crystal  space group  system  method  remark  result  lab value
marcasite-type CoTe2  -  -  r2SCAN meta-GGA  -  calculated band gap 0.00 eV  band gap 0 eV (a metal, no gap)
amorphous GeSbTeSe (atomic ratio Ge:Sb:Te:Se = 18:19:18:45)  -  -  r2SCAN+rVV10  a learned potential made the glass; its conductivities tend to be high  Cahill minimum lattice thermal conductivity at room temperature 0.25 W m-1 K-1; κ_min (Cahill-Pohl, high-T limit) 0.26 W m-1 K-1; longitudinal speed of sound 2.20 km s⁻¹; transverse speed of sound 1.20 km s⁻¹  -
Al1 N1  -  -  HSE06+D3  -  formation enthalpy -1.59 eV/atom  formation enthalpy -318 kJ/mol (298.15 K)
Pd3 Te8 V1  #12  -  r2SCAN+rVV10  -  net magnetic moment of the monolayer 1.78 μB per formula unit; vertical distance between the top and bottom atoms of a layer 3.09 Å; bulk interlayer spacing 5.40 Å; shortest interlayer contact distance d_min 3.36 Å  -
CuNiF6  P-1  -  r2SCAN+U  -  shear modulus 34 GPa; Young's modulus (Y) 85 GPa  -
Be1 Rb1 Sc1 Te3  #63  -  r2SCAN+rVV10  -  mean net atomic charge of Rb from Bader analysis 0.80 e; mean net atomic charge of Be from Bader analysis 1.53 e; mean net atomic charge of Sc from Bader analysis 1.71 e; mean net atomic charge of Te from Bader analysis -1.35 e  -
Sr2PbSe3  P-3m1  -  GGA-PBEsol  -  softest optical mode frequency at q = 0 (negative if unstable) 47.40 cm-1; mean κ_lat (T = 300 K) 1.940 W m-1 K-1; lattice thermal conductivity κ⊥ (normal to c) at room temperature 1.976 W m-1 K-1; lattice contribution to the c-axis thermal conductivity at room temperature 1.869 W m-1 K-1; average lattice thermal conductivity of the isotopically pure crystal at room temperature 1.957 W m-1 K-1  -
S4 Ti1 V1  #10  -  rVV10  -  magnetic moment per atom 0.17 μ_B/atom  -
cubic TiAl3  -  isolated La impurity  r2SCAN meta-GGA  it replaces Ti  dissolution energy at saturation 1.64 eV; volume change of the host lattice 21.3 Å³ per solute atom  -
ordered KSbTe1.5Se0.5  #1  recoil-free γ-ray resonance absorption by antimony-121  r2SCAN+rVV10  -  average Mössbauer isomer shift (IS) referenced to InSb -4.63 mm/s  -
O4 Rb1 Ta1 Tl2  #8  -  SevenNet-l3i5 (machine-learned potential)  without LO-TO splitting  highest Γ-point phonon frequency 805 cm-1  -
Pt3 Ti5  #115  copper substituting for platinum (Cu_Pt) (12-fold site), 1 in 12  r2SCAN meta-GGA  -  lattice parameter a 4.952 Å; unit-cell edge length c 5.060 Å; average distance from the impurity site to the 12 nearest atoms 2.779 Å; relative change in mean atomic volume -0.447 %  -